Q: What does r2SCAN give for BaPdRhO₆ (space group P312, trigonal)?
A: The modulus of rigidity is 34.8 GPa, the modulus of elasticity is 93.1 GPa, the Poisson ratio is 0.34, the theoretical density is 5.44 g/cm³, the bulk modulus B is 91.7 GPa and the universal anisotropy index (5G_V/G<sub>R</sub> + K<sub>V</sub>/K<sub>R</sub> − 6) is 0.80.

Q: What does r2SCAN give for Mg6Ga5Sn (space group Immm)?
A: The modulus of rigidity is 23.3 GPa, the modulus of elasticity is 61.0 GPa, the Poisson ratio is 0.31, the theoretical density is 4.41 g/cm³, the bulk modulus B is 53.0 GPa and the universal anisotropy index (5G_V/G<sub>R</sub> + K<sub>V</sub>/K<sub>R</sub> − 6) is 0.18.

Task: estimate the r2SCAN result for Bi<sub>2</sub>Ti<sub>3</sub>Hf<sub>2</sub> (space group No. 12).
Answer: modulus of rigidity 49.3 GPa, modulus of elasticity 126 GPa, Poisson ratio 0.28, theoretical density 10.2 g/cm³, bulk modulus B 95.5 GPa and universal anisotropy index (5G_V/G<sub>R</sub> + K<sub>V</sub>/K<sub>R</sub> − 6) 1.1

Task: estimate the r2SCAN result for Y<sub>4</sub>CS (space group No. 10).
Answer: modulus of rigidity 31.8 GPa, modulus of elasticity 81.3 GPa, Poisson ratio 0.28, theoretical density 4.46 g/cm³, bulk modulus B 60.8 GPa and universal anisotropy index (5G_V/G<sub>R</sub> + K<sub>V</sub>/K<sub>R</sub> − 6) 1.6

Experiment gives SrMnO3 (4-layer polytype, P63/mmc) a bulk modulus of 115.6 GPa (powder, synchrotron XRD in diamond anvil cell).
Q: What does r2SCAN+U give for SrMnO3 (space group Pm-3m)?
A: The modulus of rigidity is 129 GPa, the modulus of elasticity is 314 GPa, the Poisson ratio is 0.22, the theoretical density is 5.78 g/cm³, the bulk modulus B is 189 GPa and the universal anisotropy index (5G_V/G<sub>R</sub> + K<sub>V</sub>/K<sub>R</sub> − 6) is 0.03.

Task: estimate the r2SCAN result for Y2Ir5GaB2 (space group P4/mbm).
Answer: modulus of rigidity 100 GPa, modulus of elasticity 261 GPa, Poisson ratio 0.30, theoretical density 14.3 g/cm³, bulk modulus B 218 GPa and universal anisotropy index (5G_V/G<sub>R</sub> + K<sub>V</sub>/K<sub>R</sub> − 6) 0.13

When CaSeO4 (tetragonal, I41/a) is measured, the density is 3.93 g/cm³.
Q: What does r2SCAN give for CaSeO<sub>4</sub> (calcium selenate) (space group No. 64)?
A: The modulus of rigidity is 30.7 GPa, the modulus of elasticity is 80.0 GPa, the Poisson ratio is 0.30, the theoretical density is 3.67 g/cm³, the bulk modulus B is 67.6 GPa and the universal anisotropy index (5G_V/G<sub>R</sub> + K<sub>V</sub>/K<sub>R</sub> − 6) is 3.1.

Q: What does r2SCAN+U give for Ga<sub>2</sub>Mn<sub>3</sub>O<sub>8</sub> (space group No. 12)?
A: The modulus of rigidity is 65 GPa and the modulus of elasticity is 165 GPa.

Task: estimate the r2SCAN result for GaFeHf (space group No. 38).
Answer: modulus of rigidity 83.2 GPa, modulus of elasticity 208 GPa, Poisson ratio 0.25, theoretical density 10.9 g/cm³, bulk modulus B 139 GPa and universal anisotropy index (5G_V/G<sub>R</sub> + K<sub>V</sub>/K<sub>R</sub> − 6) 0.11

Q: What does r2SCAN give for Zn<sub>4</sub>SrSi<sub>2</sub> (space group No. 65)?
A: The modulus of rigidity is 39.6 GPa, the modulus of elasticity is 101 GPa, the Poisson ratio is 0.27, the theoretical density is 5.44 g/cm³, the bulk modulus B is 73.2 GPa and the universal anisotropy index (5G_V/G<sub>R</sub> + K<sub>V</sub>/K<sub>R</sub> − 6) is 0.47.

Task: estimate the r2SCAN result for Au<sub>12</sub>AgMg<sub>3</sub> (space group No. 123).
Answer: modulus of rigidity 25.3 GPa, modulus of elasticity 71.3 GPa, Poisson ratio 0.41, theoretical density 15.2 g/cm³, bulk modulus B 130 GPa and universal anisotropy index (5G_V/G<sub>R</sub> + K<sub>V</sub>/K<sub>R</sub> − 6) 0.43

Task: estimate the r2SCAN result for Zn<sub>7</sub>Ca<sub>2</sub>F<sub>18</sub> (space group No. 2).
Answer: modulus of rigidity 25.9 GPa, modulus of elasticity 68.7 GPa, Poisson ratio 0.33, theoretical density 4.52 g/cm³, bulk modulus B 63.7 GPa and universal anisotropy index (5G_V/G<sub>R</sub> + K<sub>V</sub>/K<sub>R</sub> − 6) 0.71

Q: What does r2SCAN give for Bi<sub>7</sub>O<sub>5</sub>F<sub>11</sub> (space group No. 5)?
A: The modulus of rigidity is 31 GPa and the modulus of elasticity is 81 GPa.

Task: estimate the r2SCAN result for CrCoS<sub>3</sub> (space group No. 11).
Answer: modulus of rigidity 48.4 GPa, modulus of elasticity 120 GPa, Poisson ratio 0.24, theoretical density 4.22 g/cm³, bulk modulus B 72.7 GPa and universal anisotropy index (5G_V/G<sub>R</sub> + K<sub>V</sub>/K<sub>R</sub> − 6) 0.85

Task: estimate the r2SCAN result for TaZr<sub>5</sub> (space group No. 8).
Answer: modulus of rigidity 33.5 GPa, modulus of elasticity 90.4 GPa, Poisson ratio 0.35, theoretical density 7.90 g/cm³, bulk modulus B 101 GPa and universal anisotropy index (5G_V/G<sub>R</sub> + K<sub>V</sub>/K<sub>R</sub> − 6) 0.73

Q: What does r2SCAN+U give for TiAlFeO<sub>5</sub> (space group No. 36)?
A: The modulus of rigidity is 87 GPa and the modulus of elasticity is 229 GPa.